Simulation summary

At the SevenNet-l3i5 (machine-learned potential) level, TaCrCN [#160] shows an energy of formation of -0.45 eV/atom.

According to r2SCAN+U, LiNiFe2O4 [#1] has a largest atomic moment of 3.93 μB, a magnetisation of 1.09 T and a lead of parallel spins over the best other order of -72 meV per magnetic atom.

At the DFT-r2SCAN level, wurtzite manganese(II) oxide shows an energy of formation of -1.90 eV/atom. Measurements on MnO (Fm-3m) find a formation enthalpy of -385.2 kJ/mol (powder, tabulated thermochemical value).

At the DFT-r2SCAN level, ZrPdSb [#129] shows a density of 8.81 g/cm³, an energy above competing phases of 63 meV/atom, a cohesive energy of 4.88 eV/atom and a states at Fermi level of 0.47 per eV per atom.

At the DFT-r2SCAN level, Ni3SnSiP [Cmc21] shows a centre of the filled Ni d states of -2.66 eV.

According to DFT-PBE, Pt2GaI7 [#80] (compare: mixture) has a volume in PBE of 43.36 Å³ per atom and a formation energy in PBE of -0.243 eV per atom.

According to DFT-PBEsol, Pb2CSn [#115] has a volume of 26.2 Å³/atom.

According to HSE (33% exchange) defect energies with mass action, 520 °C-grown CdTe + 20% ZnTe alloy (anion share 0.2, As dopant at 10^17.6 atoms/cm³) has a log10 of the holes per cm³ of 17.39, a log10 of the compensating charge per cm³ of 16.2 and a supersaturation of -0.109 eV.